Computed values

Compound; Space group; Case; observed; Functional; Remark; Result
intermetallic Pt7Cu; Fm-3m, #225; at 300 K; -; DFT (r2SCAN); -; "median free path (heat carriers) 11 nm; median speed (heat carriers) 1.7 km/s; median lifetime (heat carriers) 5.3 ps"
AsNO; I212121, #24; on the lattice of PNO; -; hybrid DFT (HSE06); -; "theoretical smallest direct gap 5.105 eV; hole mass (harmonic mean over directions) 1.713 m_e; shear modulus (Hill average) 27.76 GPa; Young's modulus (Hill average) 74.55 GPa; Poisson's ratio (Hill average) 0.343; longitudinal speed of sound in a polycrystal 5.027 km/s"
intermetallic ZrNb7; R-3m, #166; -; -; DFT (r2SCAN); -; "density 8.30 g/cm³; energy above competing phases 45 meV/atom; cohesive energy 6.27 eV/atom; states at Fermi level 1.56 per eV per atom"
Be2GeSiP4; I-4; -; -; r²SCAN+rVV10; -; "density 2.97 g/cm³; energy above competing phases 0 meV/atom; cohesive energy 4.26 eV/atom"
lanthanum copper zinc germanide (La2CuZn4Ge3); P-4m2, #115; -; -; DFT (r2SCAN); -; "colour CIELAB (L*) 79; colour CIELAB (a*) -2; colour CIELAB (b*) 2; colour CIELAB (C*) 2"
C14H22Cd2N6O12; P-1; -; -; r²SCAN+rVV10; -; "elastic constant (C24) -2.8 GPa; elastic constant (C25) -0.3 GPa; elastic constant (C26) -1.6 GPa; elastic constant (C34) -4.2 GPa; elastic constant (C35) -3.7 GPa; elastic constant (C36) -3.5 GPa"
HgSn3SbAs (100); P21/m, #11; 8.7 Å film; -; r²SCAN+SOC; -; work function 4.22 eV
intermetallic CaScLi2Ga2; P-3m1, #164; -; -; DFT (PBEsol); -; volume 20.1 Å³/atom
cesium indium bromide (CsIn5Br6); C2/m, #12; -; -; r²SCAN+rVV10; -; "electron mass (at 11° from [10−1]) 0.28 m_e; electron mass (at 10° from [101]) 0.49 m_e; electron mass (along b) 0.70 m_e"
WNi2; Immm; -; -; DFT (LDA); doubtful: it includes the strain energy of another functional's geometry; formation energy -0.12 eV/atom
intermetallic ErPdSn; P-62m, #189; -; -; DFT (r2SCAN); -; "nearest neighbours (Pd–Sn) 2.77 Å; nearest neighbours (Er–Pd) 3.01 Å"
barium palladium oxide (Ba2PdO3); Immm, #71; -; volume 17.39 Å³/atom (diffraction); DFT (r2SCAN); -; volume 17.5 Å³/atom
crystalline Zr3NbC4 on amorphous Al2O3 with 4.5 O/nm² between them; -; -; -; r²SCAN with HSE06 band edges; "a learned potential made the glass; doubtful"; hole barrier 4.532 eV
NaBF4 (sodium borofluoride); P4/nmm, #129; -; NaBF4 (Cmcm): volume 12.11 Å³/atom (diffraction), formation enthalpy -1844.7 kJ/mol (298 K); a learned potential, on a structure that the potential relaxed and DFT didn't; -; "volume by a learned potential, on a structure that it relaxed and DFT didn't 21.67 Å³ per atom; formation energy by a learned potential, on a structure that it relaxed and DFT didn't -3.132 eV per atom; energy above rivals by a learned potential, on a structure that it relaxed and DFT didn't 81 meV per atom"
C30H24O4P2; P-1; -; -; r²SCAN+rVV10; -; hole mass (along c) 10 m_e
strontium iridium palladium germanide (SrIrPdGe2); P4/nmm, #129; -; -; DFT (r2SCAN); -; formation energy -0.69 eV/atom
La5NO2Se2S2; C2/m; -; -; DFT (r2SCAN); -; formation energy -2.80 eV/atom
C12H20N2O6; P-1; -; -; r²SCAN+rVV10 shifted to the HSE06 gap; -; "onset of direct absorption at 1 per μm 6.23 eV; theoretical onset above band gap 0.08 eV; onset of direct absorption at 10 per μm 6.36 eV; direct absorption at 589 nm 0.00 per μm; efficiency of an ideal solar cell 0.5 μm thick by direct absorption 0.0 %"
thallium scandium selenide (TlScSe2); R-3m, #166; at 300 K; -; r²SCAN+rVV10; -; "lattice thermal conductivity (a) 1.9 W/(m K); lattice thermal conductivity (b) 1.9 W/(m K); lattice thermal conductivity (c) 1.4 W/(m K)"
RbCaSbI6; P312; +0.75% biaxial strain in the (0001) plane; -; PET-OMAD-S (machine-learned potential); -; lowest optical phonon at the zone centre (negative if imaginary) 15.16 cm⁻¹
strontium copper aluminum selenide (SrCu2AlSe4); I-42m, #121; -; -; DFT (r2SCAN); -; "field gradient's asymmetry (Al) 0.00; quadrupole coupling size (Al) 0.179 MHz; highest NQR line (Al) 0.054 MHz; field gradient Vzz (Se) -17.9 ×10²¹ V/m²; field gradient's asymmetry (Se) 0.56"
intermetallic Ca2Ga2Sn; Cmmm, #65; -; -; DFT (r2SCAN); -; "interband ε2 (3 eV) 12; interband ε2 (5 eV) 5.5"
Cu3Co3Te2O12; I213, #199; -; -; hybrid DFT (HSE06); -; "sizes of the largest moments within atomic spheres (Co) 2.61 μB; sizes of the largest moments within atomic spheres (Cu) 0.76 μB"
intermetallic Sr2Pt3; Immm, #71; -; -; DFT (r2SCAN); -; "mean Bader basin volume (Sr) 18.4 Å³; mean Bader basin volume (Pt) 26.2 Å³"